Computed values

compound  symmetry  system  observed  method  remark  result
α-CsPbI3  Pm-3m  -  -  DFT-PBEsol  -  Poisson's ratio (Voigt–Reuss–Hill average) 0.313; polycrystalline longitudinal sound velocity 2.368 km/s; polycrystalline transverse sound velocity 1.236 km/s; Debye temperature from elastic constants 112.5 K
HfCoGa  Pnma  -  -  DFT-PBE  -  total magnetic moment per atom 0.00 μB/atom
orthorhombic Na₂CrAs  Cmcm  -  -  DFT (r2SCAN)  -  total magnetic moment per atom 0.00 μB/atom
tetragonal YAgTe₂  P4̄2₁m  -  density = 6.45 g/cm³ (tetragonal, AgGdTe2 type, X-ray)  r2SCAN+rVV10  -  crystallographic density Dx 6.40 g cm⁻³; formation energy ΔEcp relative to the most competing phases 2 meV/atom; cohesive energy (E_coh) 4.21 eV/atom
AcPdGe  P-6m2  -  -  DFT (r2SCAN)  -  total magnetic moment per atom 0.00 μB/atom
trigonal Ir₆GeP₂  P3̄m1  -  -  DFT (r2SCAN)  -  crystallographic density Dx 16.13 g cm⁻³; formation energy ΔEcp relative to the most competing phases 47 meV/atom; cohesive energy (E_coh) 6.28 eV/atom; N(EF) 0.45 per eV per atom
B1 BaS  -  pH: 7  -  a Pourbaix diagram (r2SCAN, with tabulated energies of ions and oxides)  -  energy above the Pourbaix hull at pH = 7 and E = 0 V 0.54 eV/atom; mole fraction of constituent elements other than O and H leached or evolved as gas at 0 V, pH 7 100 %; volume ratio of oxygen-containing solid products to the parent phase at pH 7 and 0 V 0.0
tetragonal Ga₂PSb  P4̄m2  -  -  PET-OMAD-S (machine-learned potential)  -  cell volume per atom 24.0 Å3/atom
rhombohedral Y₂MgCBr₄  R3̄m  -  -  r2SCAN+rVV10  -  formation enthalpy -1.61 eV/atom
tetragonal In₃P₂As  I4̄m2  -  -  DFT-PBEsol  without LO-TO splitting  maximum zone-center phonon frequency (no LO-TO splitting) 315 cm-1
tetragonal RbReO₄  I4̄2m  -  -  DFT (r2SCAN)  -  cell volume per atom 21.4 Å3/atom
Na2B2Se7  C2/c  -  -  r2SCAN+rVV10  -  minimum optical phonon frequency at q = 0 39 cm-1; highest phonon frequency at Γ with the non-analytical term correction 683 cm-1